First-principles data

compound, space group, case, experimental value, theory, remark, result
HfCu2Si2, I4/mmm, -, -, PET-MAD-S 1.6 (machine-learned potential), -, volume 14.0 Å³/atom
cobalt(II) chromate, I41md, -, -, r2SCAN+U, -, quadrupole coupling size (Cr) 21.3 MHz; highest NQR line (Cr) 11.1 MHz
AgAl, I41/amd, -, -, DFT-PBEsol, -, "density of states within about 0.2 eV of the Fermi level 0.365 states/eV per atom; Drude plasma energy (mean over directions) 8.065 eV; Drude plasma energy (in the basal plane) 8.326 eV; Drude plasma energy (along c) 7.516 eV; resistivity times mean free path, ρλ (mean over directions) 8.354 10⁻¹⁶ Ω m²; resistivity times mean free path, ρλ (in the basal plane) 8.014 10⁻¹⁶ Ω m²"
HfPd2In, P4/mmm, under biaxial strain of -0.8% in the (001) plane, -, DFT-r2SCAN, -, lowest optical phonon at the zone centre (negative if imaginary) 85.60 cm⁻¹
CaEu2NbO6, P21/c, -, -, DFT-r2SCAN, -, "electrons per atom (filled shells, O 2p) 4.9; band centre from the Fermi level (filled shells, O 2p) -3.91 eV"
C24H15F6O8SbS8, P-1, -, -, rVV10, -, shear modulus (Hill average) 6.96 GPa; Young's modulus (Hill average) 18.63 GPa; Poisson's ratio (Hill average) 0.338
Zr6GaSb2, P-62m, -, -, DFT-r2SCAN, -, formation energy -0.74 eV/atom
Ba5Fe4S11, Pmn21, -, -, DFT-HSE06, -, electronic permittivity 5.60; refractive index 2.37; birefringence 0.075; reflectance below the gap 0.165; electronic polarisability 74.2 Å³ per formula unit
RbBaNbSe4, P21/m, -, -, r2SCAN+rVV10 shifted to the HSE06 gap, -, refractive index at long wavelengths 2.34; electronic permittivity 5.48; refractive index at 589 nm 2.57; birefringence at long wavelengths 0.088; birefringence at 589 nm 0.135; onset of direct absorption at 1 per μm 2.79 eV
Bi2Ge3O9, P63/m, -2.4% biaxial strain in the (11-20) plane, unstrained Bi2Ge3O9 (P63/m): volume = 14.86 Å³/atom (diffraction), r2SCAN+D3(BJ), -, volume 14.2 Å³/atom
CaHgO2, R-3m, -, -, DFT-r2SCAN, -, shear modulus 17.0 GPa; Young's modulus 47.4 GPa; Poisson ratio 0.40; density 6.56 g/cm³; hydrostatic bulk modulus 68.5 GPa; universal anisotropy index 19
Nd4Cu2O7, C2/m, -, -, r2SCAN+U+rVV10, -, bulk modulus 131 GPa
Ba4Ti3O10, Fmm2, interstitial Ba, -, DFT-HSE06, further charges may be stable, transition level above valence band (+2/+1) 3.43 eV; transition level below conduction band (+2/+1) 0.42 eV
SrPd2As2, I4/mmm, -, -, DFT-r2SCAN, -, wavelength (dip in reflectance) 580 nm; reflectance (dip in reflectance) 41 %
amorphous indium-oxygen (40 at.% In and 60 at.% O), -, "substitutional Pd on the In site, site-averaged", -, DFT-HSE06, this method failed its lab check; a learned potential made the glass; only 2 of 6 sites gave a value, transition level above valence band (-2/-3) 3.40 eV; transition level below conduction band (-2/-3) -1.34 eV
manganese(II) selenate, Pnma, -, -, r2SCAN+U shifted to the HSE06 gap, -, onset of direct absorption at 1 per μm 4.28 eV; calculated onset above band gap 0.61 eV; onset of direct absorption at 10 per μm 4.97 eV; direct absorption at 589 nm 0.00 per μm; efficiency of an ideal solar cell 0.5 μm thick by direct absorption 0.0 %